Calculated properties

r2SCAN+rVV10 predicts that TlBaTaS₄ (No. 11) has an avg. Bader charge (Tl) of 0.68 e, an avg. Bader charge (Ba) of 1.51 e, an avg. Bader charge (Ta) of 2.03 e and an avg. Bader charge (S) of -1.05 e.
r2SCAN meta-GGA predicts that Sc4Cr2Ga3C3 (C2/c) has a mean Bader basin volume V_Bader of Sc of 10.4 Å^3, a mean Bader basin volume V_Bader of Cr of 10.8 Å^3, a mean Bader basin volume V_Bader of Ga of 22.7 Å^3 and a mean Bader basin volume V_Bader of C of 13.9 Å^3.
optPBE-vdW gives beta-CuCNS (No. 186) (biaxial ε_∥ = -1%, (101̄0) plane) a theoretical electronic band gap of 2.11 eV. As measured, unstrained CuCNS (P63mc) has a band gap of 3.6 eV.
r2SCAN with HSE06 band edges predicts that ordered ZnSe₀.₅S₀.₅ (No. 156) has a p-type Fermi-level pinning energy relative to the valence band maximum of -0.59 eV and an n-type pinning energy below the conduction band minimum of 0.03 eV.